Calculated properties

chalcopyrite CuGaSe2 (space group I-42d), -1.6% uniaxial strain along [100] / r2SCAN+D3(BJ)-ATM / mean atomic volume 21.5 A^3/atom; vs experiment: unstrained CuGaSe2 (I-42d): volume = 21.76 Å³/atom (293 K, diffraction)
PbO (space group P6_3/mmc, #194) / vdW-DF3-opt2 / mean atomic volume 17.7 A^3/atom; vs experiment: PbO (P4/nmm): volume = 19.88 Å³/atom (300 K, diffraction)
Ti2ReAl (space group Cmcm, #63) / r²SCAN / mean atomic volume 15.4 A^3/atom
Zr2Cr3Si4 (space group P2_1/c, #14) / r²SCAN / mean atomic volume 14.5 A^3/atom